Computed values

Cu6ScSi2 (P4/mmm); r²SCAN; shear modulus of elasticity 47 GPa; Young's modulus 127 GPa
As2Ru2SeTe (P-1), on the lattice of Fe2As2TeSe; HSE; mean NN distance 2.378 Å; mean first-shell distance ⟨R⟩ for the Ru site 2.446 Å
Fe2Ta (P63/mmc); GGA-PBEsol; formation energy per atom -0.25 eV/atom; vs expt.: formation enthalpy -57.8 kJ/mol
ZrCoCuIn (F-43m); r²SCAN; 400–700 nm absorption cross section per volume of a sphere in water in the small-particle limit 14 μm²/μm³; 700–1350 nm absorption cross section per volume of a sphere in water in the small-particle limit 5.8 μm²/μm³
C20H20MnN6O10 (P-1); r²SCAN+rVV10; valence band edge splitting ΔE_v between spin channels 1.40 eV; width of the fully spin-polarized energy window above the CBM 0.00 eV
B6Ba3Ge2O16 (P-1), at 300 K; r²SCAN; lattice thermal conductivity along the a axis within a single 100 nm grain 2.0 W/mK; κ_L ∥ b (within one 100 nm grain) 1.0 W/mK; c-axis lattice thermal conductivity of a single 100 nm grain 1.9 W/mK
huntite-type B4Fe3LaO12, at 600 K; r²SCAN+U; median mean free path Λ of thermal energy carriers 4.0 nm; median v_g (heat carriers) 2.7 km s⁻¹; median lifetime of heat-carrying phonons 1.5 ps
CrI6Mg2 (C2/m); r²SCAN+U+rVV10; ΔE_hull 5 meV atom⁻¹; density 4.68 g cm⁻³; heat of formation with spin-orbit effects included -0.982 eV/atom
Ga2SiSe (I-42d); HSE; calculated band gap E_g 1.76 eV
Bi2GeS4 (R-3m), XPS Bi 4f signal, reference: bismuth, in space group 166; r²SCAN; binding energy relative to the valence band maximum 157.66 eV; ΔBE 0.66 eV; initial-state term of the binding energy shift ΔE_B 0.26 eV; core-level shift due to final-state effects 0.40 eV
HfSe3(10-1) [P21/m]/TiNiSn(110) [F-43m] interface; r²SCAN+rVV10 with HSE06 band edges; valence band offset ΔE_v (positive if lower in TiNiSn) 0.488 eV; conduction band offset ΔE_c (positive if lower in TiNiSn) 0.719 eV
portlandite (CaH2O2); HSEsol; compression modulus 37 GPa; vs expt.: bulk modulus 31.6 GPa (single crystal, Brillouin scattering)